The electron affinity of bromine (Br) is 325 kJ/mol. What is the electron affinity of krypton (Kr)? It is zero or negative, since the atom doesn't bind an extra electron. What is the electron affinity of rubidium (Rb)? It is 47 kJ/mol. For strontium (Sr), the electron affinity is 5.0 kJ/mol. The element yttrium (Y) has an electron affinity of 30 kJ/mol. What is the electron affinity of zirconium (Zr)? It is 42 kJ/mol. The electron affinity of niobium (Nb) is 89 kJ/mol. Molybdenum (Mo) has an electron affinity of 72 kJ/mol. For ruthenium (Ru), the electron affinity is 101 kJ/mol. The electron affinity of rhodium (Rh) is 110 kJ/mol.